Calculated properties

HSE06+D3 predicts that gamma′-GaSe (at 1 GPa) has a volume of 24 Å3/atom. Experimentally, GaSe (P63/mmc) at ambient pressure has a volume of 24.24 Å³/atom (diffraction). CHGNet 0.3.0 (machine-learned potential) predicts that B2 RhAl (Pm-3m) (-2% biaxial strain in the (110) plane) has a volume of 13 Å3/atom. r²SCAN predicts that ScAgSeTe (R-3m) (at 1 GPa) has a volume of 24 Å3/atom. r²SCAN predicts that CaB2C2 (I4/mcm) has a volume of 11 Å3/atom. r²SCAN predicts that HfNi2B4 (Immm) has a volume of 9 Å3/atom. PET-OMat-S (machine-learned potential) predicts that Au6Ba2SiGe (P4mm) (at 4 GPa) has a volume of 22 Å3/atom. r2SCAN+rVV10 gives MnTa2Se5 (Cmcm) a volume of 23 Å3/atom. r²SCAN predicts that La3Ti2Ge4N11 (P4bm) has a volume of 15 Å3/atom. GGA-PBEsol predicts that ZrMnCu2Se4 (Fmm2) has a volume of 23 Å3/atom. GGA-PBEsol gives GaCs2AgF6 (P-3m1) a volume of 20 Å3/atom. r²SCAN predicts that Sn3GeC2Pb2 (R3m) has a volume of 24 Å3/atom. r²SCAN gives InSc8S4 (I4/m) a volume of 21 Å3/atom. r²SCAN predicts that Rb2KTbF6 (P21/c) has a volume of 20 Å3/atom. MS2 gives L12 Ni3Si (-1% (110) biaxial strain) a volume of 10 Å3/atom. r²SCAN gives LaFeAl (C2/m) a volume of 22 Å3/atom. sX-LDA predicts that InAgSTe (Cc) has a volume of 28 Å3/atom. r2SCAN+U gives CrInO3 (R-3) a volume of 11 Å3/atom. HSE06 gives Pd2Ga (I4/mcm) a volume of 15 Å3/atom. When Pd2Ga (Pnma) is measured, the volume is 14.54 Å³/atom (diffraction). PET-OMat-S+D3(BJ) (machine-learned potential) gives AlIn2PAs2 (P3m1) a volume of 26 Å3/atom. GGA-PBEsol predicts that FeY2C2 (C2/m) has a volume of 15 Å3/atom. r²SCAN gives Cu3Au-type Au3Pd a volume of 17 Å3/atom. r²SCAN predicts that AlCu2Ac3O9 (P-3m1) has a volume of 12 Å3/atom. r²SCAN gives AlAg4Mg5 (P4/mmm) a volume of 18 Å3/atom. GGA-PBEsol predicts that Sc2MgN (P63/mmc) has a volume of 17 Å3/atom.